Calculated properties

r²SCAN, at 300 K with vibrations run on tetragonal ditantalum silicide [I4/mcm] finished: r2SCAN volume at 300 K including vibrational effects = 16.11 Å3/atom
r²SCAN, at 300 K with vibrations run on spinel zinc manganite finished: r2SCAN volume at 300 K including vibrational effects = 10.86 Å3/atom; vs experiment: volume = 10.80 Å³/atom (diffraction)